Calculated properties

compound & space group & system & functional & result & experiment \\
\hline
tetragonal SiO2 (100) surface & I-42d, tetragonal & - & DFT (r2SCAN) & surface ionization energy 8.66 eV & SiO2 (amorphous): surface ionisation energy 9.4 eV \\
orthorhombic HgNaAs & Fddd, orthorhombic & - & r2SCAN+rVV10 & nearest neighbours (Hg–As) 2.51 Å; nearest neighbours (Na–As) 2.92 Å & - \\
diamond cubic Si & Fd-3m, cubic & N_Si–O_i center & DFT (r2SCAN) & binding energy (positive if they attract) (N_Si(+1) + O_i(0) → N_Si–O_i(+1)) 0.80 eV; binding energy (positive if they attract) (N_Si(0) + O_i(0) → N_Si–O_i(0)) 0.96 eV; binding energy (positive if they attract) (N_Si(-1) + O_i(0) → N_Si–O_i(-1)) 0.92 eV & - \\
tetragonal InPd2O4 & I4_1/a, tetragonal & - & r2SCAN+rVV10 & density 8.28 g/cm³; energy above competing phases 17 meV/atom; cohesive energy 4.33 eV/atom; states at Fermi level 0.18 per eV per atom & - \\
orthorhombic HfMnMgSe4 & Imma, orthorhombic & - & DFT (r2SCAN) & energy above hull 58 meV/atom; cohesive energy 4.36 eV/atom; density 5.53 g/cm³; formation energy with spin-orbit coupling -1.296 eV/atom & - \\
cubic Au(111) on a tetragonal Ta2B(101) substrate, fit 2 & - & - & r2SCAN+rVV10 & work of separation 3.55 J/m²; shortest distance across 2.26 Å; contact potential 1.64 eV & - \\
TiNb2Sn & P42/mmc & - & HISS & density of states within about 0.2 eV of the Fermi level 0.746 states/eV per atom & - \\
triclinic Au2Pd5Ni2 & P-1, triclinic & - & DFT (r2SCAN) & magnetisation 0.27 T; spin polarisation at Fermi level -53 % & - \\
Na2AgP & Cmcm & - & DFT (r2SCAN) & electron effective mass 0.29 electron masses & - \\
hexagonal GaZnMn & P6_3/mmc, hexagonal & double counting: fixed, bands: pbesol, kelvin: 600 & PBEsol+DMFT at 600 K with a fixed double counting & magnetic ions' share of the states at the poorer edge of the gap by DMFT, taken as 0 if there is no gap or a wide band sets it 0.00 %; mean lasting moment of the Mn atoms by DMFT 3.11 μB & - \\
Mg2Pb3 & R-3m & - & HISS & lowest optical phonon at the zone centre (negative if imaginary) 18.78 cm⁻¹ & - \\
La3SiTe2 & I4/mmm & - & r2SCAN+rVV10 & formation energy -1.52 eV per atom & - \\
monoclinic Mn4MgO8 & Pc, monoclinic & - & r2SCAN+U & electrons per atom (filled shells, Mn 3d) 4.9; band centre from the valence band top (filled shells, Mn 3d) -4.60 eV; electrons per atom (filled shells, O 2p) 5.0; band centre from the valence band top (filled shells, O 2p) -4.13 eV & - \\
tetragonal ScZn2LiSe4 & I-42m, tetragonal & at p = 0.5 GPa & PET-OMat-S (machine-learned potential) & lowest optical phonon at the zone centre (negative if imaginary) 66.48 cm⁻¹ & - \\
Sc2Zr4Ti & R3m & - & DFT (r2SCAN) & mean Bader basin volume (Sc) 15.6 Å³; mean Bader basin volume (Zr) 27.6 Å³; mean Bader basin volume (Ti) 18.1 Å³ & - \\
orthorhombic AlNaI4 & Pnma, orthorhombic & - & r2SCAN and r2SCAN+rVV10 & electronic permittivity 3.39; ionic permittivity 3.11; refractive index 1.84; birefringence 0.020; reflectance below the gap 0.087; electronic polarisability 25.1 Å³ per formula unit & - \\
AgCd2GaSe4 & I-42m & - & r2SCAN+rVV10 & mean Bader basin volume (Ag) 24.1 Å³; mean Bader basin volume (Cd) 21.8 Å³; mean Bader basin volume (Ga) 14.6 Å³; mean Bader basin volume (Se) 32.3 Å³ & - \\
crednerite (MnCuO2) & - & - & HSE06, Reuss's bound, as under hydrostatic pressure & bulk modulus 102 GPa & bulk modulus 116 GPa (monoclinic distorted delafossite, powder, synchrotron XRD in diamond anvil cell) \\
Ba2Co9O14 & R-3 & - & r2SCAN+U & shear modulus 55.4 GPa; Young's modulus 149 GPa; Poisson ratio 0.34; density 6.28 g/cm³; hydrostatic bulk modulus 157 GPa; universal anisotropy index 3.0 & - \\
InSe3 & P1 & at 600 K & r2SCAN+rVV10 & cubic forces at classical thermal displacements percent of harmonic 29; four phonon percent of heat carrying phonons scattering 20; tunnelling percent of conductivity 18 & - \\
orthorhombic W4Ta3B2 (101) surface & Cmmm, orthorhombic & - & DFT (r2SCAN) & work function 4.76 eV & - \\
ilmenite-type SnMgO3 & R-3, rhombohedral & at T = 300 K & DFT (r2SCAN) & median free path (heat carriers) 94 nm; median speed (heat carriers) 3.7 km/s; median lifetime (heat carriers) 20 ps & - \\
monoclinic WYN3 & C2/c, monoclinic & - & GW (G0W0 from r2SCAN) & theoretical least direct gap 3.65 eV; quasiparticle weight at valence top 0.76; quasiparticle weight at conduction bottom 0.79; theoretical band gap with spin-orbit coupling 3.47 eV; theoretical least direct gap with spin-orbit coupling 3.62 eV & - \\
Sr8Bi8O19 & P21/m & - & r2SCANh & volume 19.4 Å³ per atom & - \\
Ti3MnRh2Ga3 & P-62m & - & DFT (r2SCAN) & resistivity times mean free path along worst axis 24.4 ×10⁻¹⁶ Ω m² & - \\
D022 InPd3 & - & -1.5% strain applied along the [100] axis & AM05 & theoretical band gap 0.00 eV & - \\
tetragonal Pd4SrSi4 & I4/m, tetragonal & - & DFT (r2SCAN) & density 6.48 g/cm³; energy above competing phases 14 meV/atom; cohesive energy 4.75 eV/atom; states at Fermi level 0.14 per eV per atom & - \\
triclinic C3H16Cd2N2O14S3 & P-1, triclinic & - & r2SCAN+rVV10 & electron effective mass 0.79 electron masses & - \\
TiPdCuGa & F-43m & - & DFT (r2SCAN) & shear modulus 31.1 GPa; Young's modulus 87.7 GPa; Poisson ratio 0.41; density 8.43 g/cm³; hydrostatic bulk modulus 163 GPa; universal anisotropy index 28 & - \\
tetragonal SnPt2 (100) surface & I4/mmm, tetragonal & film 7.8 angstroms in thickness & HSEsol & theoretical band gap 0.00 eV & - \\
Y2Ir3CuSi4 & P-4m2 & - & DFT (r2SCAN) & mean Bader basin volume (Y) 14.5 Å³; mean Bader basin volume (Ir) 25.2 Å³; mean Bader basin volume (Cu) 13.6 Å³; mean Bader basin volume (Si) 11.7 Å³ & - \\
triclinic Ni2Sc3 (01-1) surface & P-1, triclinic & nonmagnetic calculation & DFT (r2SCAN) & work function 3.06 eV & - \\